1. PrH3 (space group C2/m), (20-1) surface: DFT (PBEsol) surface energy 1.0 J/m²
2. V2Cr2Al5 (space group #71), (001)-plane biaxial strain: +1%: optPBE-vdW density of states within about 0.2 eV of the Fermi level 0.746 states/eV per atom, spin polarisation near the Fermi level -3.14 %, largest spin moment on one atom 1.165 μB
3. Ca2Au3Zn5 (space group P-4m2): DFT (r2SCAN) states at the Fermi level per eV per atom of its element (Ca 3d) 0.48, states at the Fermi level per eV per atom of its element (Au 5d) 0.054, states at the Fermi level per eV per atom of its element (Zn 3d) 0.006
4. C14H17NO (space group #2): r2SCAN+rVV10 electrons per atom (filled shells, C 2p) 2.9, band centre from the valence band top (filled shells, C 2p) -4.75 eV, electrons per atom (filled shells, H 1s) 0.7, band centre from the valence band top (filled shells, H 1s) -5.25 eV, electrons per atom (filled shells, O 2p) 4.5, band centre from the valence band top (filled shells, O 2p) -4.71 eV
5. TcFe5 (space group #123): DFT (r2SCAN) net moment 2.1 μB per atom
6. Ta3N5 (space group Cmcm), N vacancy, site 8f at 0 0.05 0.12: DD-RSH-CAM transition level above valence band (+3/+1) 2.02 eV, transition level below conduction band (+3/+1) 0.33 eV
7. Lu2C (space group R-3m), on the lattice of Y2C: CHGNet 0.3.0 (machine-learned potential) bulk modulus 25 GPa
8. ZrP2 (space group #62), free holes: r2SCAN with spin–orbit coupling (remark: The undoped crystal's own electrons and holes change the coefficient by 10 μV/K or more up to 10²¹ per cm³ at 300 K, up to 10²¹ at 600 K and up to 10²¹ at 900 K, and the second set's often at heavier doping and lower temperature too. Those values, of which some even have their sign reversed, hang on the overlap, and on giving electrons and holes the same relaxation time. r2SCAN can close a real gap. HSE06 gives these bands no gap) Seebeck coefficient at 300 K (doping 1e+20 per cm³) -3 μV/K, Seebeck coefficient at 300 K (doping 1e+21 per cm³) -2 μV/K
9. Cr4As3P (space group #25): DFT (r2SCAN) states at the Fermi level 0.33 per eV per atom
10. NaEr(PO4)F (space group #12): DFT (r2SCAN) (remark: 4f levels left out) energy above hull 2 meV/atom, density 5.38 g/cm³
11. NbMoGe2 (space group #156): DFT (r2SCAN) volume 17 Å³ per atom
12. Sc3Ga2N5 (space group #119): DFT (r2SCAN) elastic constant C13 136.2 GPa, elastic constant C33 220.6 GPa, elastic constant C44 75.11 GPa, Poisson's ratio (Hill average) 0.336, longitudinal speed of sound in a polycrystal 7.506 km/s, transverse speed of sound in a polycrystal 3.729 km/s
13. SrCa3Ge4 (space group Cm), +2% uniaxial strain along [100], other dimensions held: DFT (r2SCAN) mean distance to the nearest neighbour 2.875 Å, shortest distance from Ge to its first shell of neighbours 2.585 Å, longest distance from Ge to its first shell of neighbours 2.614 Å
14. Nb3Ru4Al (space group P4/mmm): DFT (r2SCAN) energy of formation -0.4 eV per atom
15. pyroxene-type BiGaO3: HSE06 with independent particles, at long wavelengths long-wave birefringence by independent particles on HSE06's bands 0.078, long-wave refractive index by independent particles on HSE06's bands 2.08
16. La3PtSi3 (space group #12): DFT (r2SCAN) net moment 0.0 μB per atom
17. La3Al2Si4 (space group C2/m): DFT (r2SCAN) nearest neighbours (Si–Si) 2.39 Å, nearest neighbours (Al–Si) 2.44 Å, nearest neighbours (La–Si) 3.20 Å
18. K3NbSe4 (space group #62): r2SCAN+rVV10 and r2SCAN strongest infrared line 325 cm-1, strongest infrared line's intensity 209 km/mol, total infrared intensity 996 km/mol, highest polar longitudinal frequency 340 cm-1
19. Ti2As (space group Pnma): DFT (r2SCAN) interband ε2 (0.5 eV) 64, interband ε2 (0.75 eV) 40, interband ε2 (1 eV) 33, interband ε2 (1.25 eV) 29, interband ε2 (1.5 eV) 25, interband ε2 (2 eV) 19
20. K2HgPo (space group #225): hybrid DFT (HSE06) theoretical band gap 2.0 eV
21. TiCu3 (space group Pm-3m): HISS (remark: doubtful) volume 14 Å³ per atom
22. monoclinic HgCdO2 (11-1)/cubic GaAs (110) junction: r2SCAN+rVV10 work of separation 0.930 J/m², shortest distance across 1.78 Å, interface dipole -0.243 eV
23. SrTa4O11 (space group #182), free holes: HSE06 with spin–orbit coupling highest power factor over relaxation time (300 K) 6.9 ×10¹⁰ W/(m K² s), highest power factor over relaxation time (900 K) 18 ×10¹⁰ W/(m K² s)
24. rhombohedral KErTe2 (10-14)/cubic CdTe (110) junction: r2SCAN+rVV10 work of separation 0.393 J/m², shortest distance across 2.88 Å, interface dipole -0.329 eV
25. Heusler YCu2In (space group Fm-3m): DFT (LDA) density of states within about 0.2 eV of the Fermi level 0.331 states/eV per atom, mean Fermi velocity 6.865 10⁵ m/s
26. NaCr2S4 (space group #10): PBEsol+DMFT at 600 K with a fixed double counting, paramagnetic paramagnet's gap by DMFT 0.0 eV, largest instantaneous local moment along one axis by DMFT 3.15 μB, lasting local moment by DMFT 2.86 μB
27. GeAl2ZrO6 (space group #164): DFT (r2SCAN) volume 11 Å³ per atom
28. BaSrF4 (space group #123): DFT (PBEsol) (remark: without LO-TO splitting) top optical phonon 338 cm⁻¹
29. CaLa3Ni14 (space group R3m): r2SCAN with spin–orbit coupling magnetic anisotropy constant 0.051 MJ/m³, magnetic anisotropy energy 0.0082 meV per magnetic atom, spin magnetisation 0.15 T
30. Bi2Se3 (space group #167): r2SCAN+rVV10 hole mass (in the ab plane) 0.25 m_e, hole mass (along c) 0.36 m_e [measured: Bi2Se3 (R-3m): hole mass = 0.24 m_e (in the basal plane, magneto-transport), hole mass = 0.12 m_e]
31. LaPtGe2Sn (space group I4mm): PET-OMat-S (machine-learned potential) lowest optical phonon at the zone centre (negative if imaginary) 51.03 cm⁻¹
32. La4Pt2I3 (space group #164): r2SCAN+rVV10 reflectance (450 nm) 21 %, reflectance (550 nm) 23 %, reflectance (633 nm) 28 %, reflectance (650 nm) 32 %